Calculated properties

Formula & Symmetry & Case & Theory & Remark & Calculated band gap E$_{g}$ [eV] & measured \\
\hline
Fe2Al3Ga & Fd-3m & on the lattice of Fe2Al3Si & HSE06 hybrid DFT & - & 0.00 & - \\
Ta3FeRh2 & P4/mmm & on the lattice of Hf3FeRh2 & LAK & - & 0.00 & - \\
KCeCoS$_{3}$ (potassium cerium cobalt sulfide) & Cmcm, #63 & - & HSE06 hybrid DFT & - & 1.20 & - \\
Y(HSO$_{4}$)$_{3}$·H$_{2}$O & P$\bar{1}$, #2 & - & HSE06 hybrid DFT & - & 7.75 & - \\
Na9Ag3Sb4O16 & P2 & - & GGA-PBEsol & - & 0.63 & - \\
BiNpO4(OH)2 & P-1 & - & r2SCAN meta-GGA & - & 0.90 & - \\
FrEuMo$_{2}$O$_{8}$ (francium europium molybdenum oxide) & P$\bar{3}$m1, #164 & - & HSE06 hybrid DFT & - & 3.80 & - \\
SnGe5Se5Te & P3m1 & at 0.5 GPa & HSE06 hybrid DFT & - & 0.60 & - \\
Hf$_{4}$Mn$_{2}$Fe$_{5}$Co intermetallic & C2/m, #12 & - & HSE06 hybrid DFT & - & 0.00 & - \\
Ca2Ir5SnSi2 & P4/mbm & - & r2SCAN meta-GGA & - & 0.00 & - \\
MgPdPt & Pm & - & r2SCAN meta-GGA & - & 0.00 & - \\
La$_{3}$AuO$_{6}$ (lanthanum gold oxide) & P2/m, #10 & - & GW (G0W0@r2SCAN) & - & 3.65 & - \\
Ti$_{3}$ZrO (titanium zirconium oxide) & Pm$\bar{3}$m, #221 & - & HSE06 hybrid DFT & - & 0.00 & - \\
BaPdSe2O6 & C2/c & - & DD-RSH-CAM & - & 5.52 & band gap = 2.15 eV (powder, diffuse reflectance absorption edge) \\
alpha-O$_{2}$AuF$_{6}$ & - & - & HSE06 hybrid DFT & - & 1.74 & - \\
C$_{12}$H$_{12}$ClNO$_{5}$ & P2$_{1}$, #4 & - & HSE06 hybrid DFT & - & 4.77 & - \\
Sb$_{2}$TeS$_{2}$ & R$\bar{3}$m, #166 & - & HSE06 with spin-orbit coupling & - & 1.08 & - \\
ZnHfN$_{2}$ (zinc hafnium nitride) & I$\bar{4}$2d, #122 & - & r2SCAN meta-GGA & - & 2.55 & - \\
Tl$_{2}$SrV$_{2}$O$_{7}$ (thallium strontium vanadium oxide) & R32, #155 & - & HSE06 hybrid DFT & - & 3.43 & - \\
La$_{7}$BBr$_{12}$ & R$\bar{3}$, #148 & - & HSE06 hybrid DFT & - & 0.37 & - \\
NaPb2GaO6 & R3 & - & HSE06 hybrid DFT & - & 1.54 & - \\
η-Mn3N2 & I4/mmm & (110) surface, 5.9 Å film & r2SCAN meta-GGA & not the ground state & 0.00 & - \\
C$_{10}$H$_{10}$Cl$_{3}$MnN$_{2}$O & P$\bar{1}$, #2 & - & r2SCAN+rVV10 & - & 1.10 & - \\
Bi$_{9}$VO$_{16}$ (bismuth vanadium oxide) & P4/n, #85 & - & HSE06 hybrid DFT & - & 3.62 & - \\